Calculated properties

## KZnAs (P63/mmc), uniaxial strain ∥ [0001]: +1.5%, transverse dimensions constant
PET-OMat-S (machine-learned potential) results
strain energy: 0.734 meV atom⁻¹
uniaxial stress (tension positive): 0.554 GPa

## rorisite (CaFCl) (P4/nmm)
PBEsol results
bulk modulus B: 59 GPa

## MgVO2 (P-3m1)
r2SCAN+rVV10 results
D_calc: 4.68 g/cc
cohesive energy (E_coh): 5.75 eV atom⁻¹

## K3NaAu2As2 (P21/m)
r2SCAN+rVV10 results
D_calc: 5.27 g/cc
formation energy ΔEcp relative to the most competing phases: 15 meV atom⁻¹
cohesive energy (E_coh): 2.78 eV atom⁻¹

## LiB3O5 (lithium triborate) (Cmc21)
r2SCAN results
average volume per atom: 7.3 A^3/atom
experiment: LiB3O5 (Pna21): volume = 8.91 Å³/atom (273 K, diffraction)

## antifluorite dipotassium oxide
r2SCAN with independent particles and HSE06's gap, where absorption reaches 1 per μm results
remark: by direct transitions alone, 0.51 eV above the indirect gap
E(α = 1 μm⁻¹): 3.66 eV

## NaPaXe2Br6 (Fm-3m)
r2SCAN results
r2SCAN high-frequency relative permittivity: 3.13

## α-strontium cyanamide
G₀W₀@r2SCAN, before the exciton results
computed G₀W₀ quasiparticle gap (excitonic effects neglected): 5.95 eV

## CaWO4 (calcium tungstate) (I41/a), temperature: 300
PET-MAD, anharmonic (SCPH), static frequency at 300 K, on a structure that the potential relaxed and DFT didn't results
static-limit frequency of the softest q = 0 optical phonon at 300 K from SCPH with a machine-learned force field: 84 1/cm

## LaHfTa5Mo3 (P4/nmm)
r2SCAN results
average volume per atom: 19.3 A^3/atom

## MoMn2B4 (Immm)
r2SCAN results
D_calc: 6.92 g/cc
formation energy ΔEcp relative to the most competing phases: 12 meV atom⁻¹
cohesive energy (E_coh): 5.71 eV atom⁻¹
Fermi-level density of states: 0.32 per eV per atom

## Ba2TaSbO6 (R3)
r2SCAN, averaged at 300 K results
avg. mh*: 0.76 mₑ

## YAg2B2C (I4/mmm)
PET-OMat-S (machine-learned potential) results
C44: 19.37 GPa
Poisson's ratio (Voigt–Reuss–Hill average): 0.403
polycrystalline longitudinal sound velocity: 4.921 km/s
transverse elastic wave velocity in the polycrystal: 1.981 km/s
Debye temperature from elastic wave velocities: 278.4 K

## MgFe2Br6 (Pnnm)
r2SCAN+U+rVV10 results
current spin polarization P (maximized over direction): 0.0 %
largest altermagnetic splitting between spin-up and spin-down bands: 0.00 eV
average altermagnetic spin splitting: 0.000 eV
altermagnetic (AM) stabilisation energy ΔE = min(E_non-AM) − min(EAM): -0.2 meV per magnetic atom

## VWN2 (R3m)
r2SCAN results
net spin moment: 0.00 μ_B/atom

## SnBeS2 (Cm), 2D sheet, layer count 3
PET-OMAD-S+D3(BJ) (machine-learned potential) results
cleavage energy Ecl: 0.71 J m-2

## ScAlInGaO6 (R3)
PBEsol results
formation enthalpy: -2.53 eV atom⁻¹

## Rb2CuVSe4 (Fddd)
PBE results
D_calc: 4.03 g/cc
cohesive energy (E_coh): 3.53 eV atom⁻¹

## SbPO4 (P21/m)
r2SCAN+rVV10 results
bulk modulus B: 46 GPa
experiment: bulk modulus = 36 GPa (monoclinic layered, 300 K, high-pressure powder XRD)

## MgCuSn (F-43m), compare: mixture
PBEsol against the same mixture results
formation energy with respect to competing phases (PBEsol): -42 meV atom⁻¹

## CuFeF5 (P-1)
r2SCAN results
net spin moment: 0.00 μ_B/atom

## CaLaCuO4 (I4mm)
r2SCAN results
formation enthalpy: -2.50 eV atom⁻¹

## Cd2O(OH)2 (P-3m1)
r2SCAN+D3 results
D_calc: 5.98 g/cc
formation energy ΔEcp relative to the most competing phases: 32 meV atom⁻¹

## Pt2Ga3 (P-3m1), (0001)-plane biaxial strain: +1.5%
r2SCAN results
computed energy band gap: 0.00 eV